Q: What does PET-OMAD, anharmonic (SCPH), at 300 K (on a structure that the potential relaxed and DFT didn't) give for AgLiBr2 (space group R-3m, rhombohedral) (temperature: 300)?
A: The volume at 300 K from SCPH with a machine-learned potential is 22.28 Å^3/atom and the vibrational entropy at 300 K by SCPH in a learned potential is 178.0 J/(mol K).

Q: What does PET-MAD, anharmonic (SCPH), at 300 K, on a structure that the potential relaxed and DFT didn't give for ZnSrPF (space group P4/nmm, tetragonal) (temperature: 300)?
A: The volume at 300 K from SCPH with a machine-learned potential is 18.39 Å^3/atom and the vibrational entropy at 300 K by SCPH in a learned potential is 122.0 J/(mol K).
Measurements on it find a volume of 18.31 Å³/atom (diffraction).

Q: What does PET-MAD, anharmonic (SCPH), at 300 K, on a structure that the potential relaxed and DFT didn't give for SnLi2O3 (space group C2/m, monoclinic) (temperature: 300)?
A: The volume at 300 K from SCPH with a machine-learned potential is 10.14 Å^3/atom and the vibrational entropy at 300 K by SCPH in a learned potential is 105.0 J/(mol K).

Task: estimate the PET-OMAD, anharmonic (SCPH), at 300 K (on a structure that the potential relaxed and DFT didn't) result for NaKRb2O4 (space group P-6m2, hexagonal) (temperature: 300).
Answer: volume at 300 K from SCPH with a machine-learned potential 18.73 Å^3/atom and vibrational entropy at 300 K by SCPH in a learned potential 264.0 J/(mol K)

Q: What does PET-MAD, anharmonic (SCPH), at 300 K, on a structure that the potential relaxed and DFT didn't give for AlWO4 (space group C2/m) (temperature: 300)?
A: The volume at 300 K from SCPH with a machine-learned potential is 9.98 Å^3/atom and the vibrational entropy at 300 K by SCPH in a learned potential is 82.8 J/(mol K).
In experiments on it, the volume is 9.78 Å³/atom (diffraction).

Task: estimate the PET-OMat, anharmonic (SCPH), at 300 K, on a structure that the potential relaxed and DFT didn't result for SrBa2 (space group Cmcm, orthorhombic) (temperature: 300).
Answer: volume at 300 K from SCPH with a machine-learned potential 61.72 Å^3/atom and vibrational entropy at 300 K by SCPH in a learned potential 180.3 J/(mol K)

Q: What does PET-OMat, anharmonic (SCPH), at 300 K, on a structure that the potential relaxed and DFT didn't give for Ba4BN3H2 (space group R-3m, rhombohedral) (temperature: 300)?
A: The volume at 300 K from SCPH with a machine-learned potential is 24.23 Å^3/atom and the vibrational entropy at 300 K by SCPH in a learned potential is 291 J/(mol K).

Q: What does PET-OMAD, anharmonic (SCPH), at 300 K (on a structure that the potential relaxed and DFT didn't) give for RbCsI2 (space group R-3m, rhombohedral) (temperature: 300)?
A: The volume at 300 K from SCPH with a machine-learned potential is 54.13 Å^3/atom and the vibrational entropy at 300 K by SCPH in a learned potential is 248.4 J/(mol K).

Task: estimate the PET-MAD, anharmonic (SCPH), at 300 K, on a structure that the potential relaxed and DFT didn't result for SnCa3O (space group R-3m, rhombohedral) (temperature: 300).
Answer: volume at 300 K from SCPH with a machine-learned potential 23.16 Å^3/atom and vibrational entropy at 300 K by SCPH in a learned potential 151.0 J/(mol K)
In the lab, SnCa3O (Pm-3m) shows a volume of 22.59 Å³/atom (diffraction).

Q: What does PET-OMAD, anharmonic (SCPH), at 300 K (on a structure that the potential relaxed and DFT didn't) give for RbSn3SbTe5 (space group Cm) (temperature: 300)?
A: The volume at 300 K from SCPH with a machine-learned potential is 33.91 Å^3/atom and the vibrational entropy at 300 K by SCPH in a learned potential is 519 J/(mol K).

Task: estimate the PET-OMAD, anharmonic (SCPH), at 300 K (on a structure that the potential relaxed and DFT didn't) result for Sn4MgTe5 (space group I4/m, tetragonal) (temperature: 300).
Answer: volume at 300 K from SCPH with a machine-learned potential 30.55 Å^3/atom and vibrational entropy at 300 K by SCPH in a learned potential 483 J/(mol K)

Q: What does PET-OMAD, anharmonic (SCPH), at 300 K, on a structure that the potential relaxed and DFT didn't give for In2HgS4 thiospinel (temperature: 300)?
A: The volume at 300 K from SCPH with a machine-learned potential is 23.18 Å^3/atom and the vibrational entropy at 300 K by SCPH in a learned potential is 244.3 J/(mol K).
As measured, it has a volume of 22.57 Å³/atom (diffraction).

Task: estimate the PET-OMat, anharmonic (SCPH), at 300 K (on a structure that the potential relaxed and DFT didn't) result for LaLiTe2 (space group R-3m, rhombohedral) (temperature: 300).
Answer: volume at 300 K from SCPH with a machine-learned potential 32.62 Å^3/atom and vibrational entropy at 300 K by SCPH in a learned potential 178.8 J/(mol K)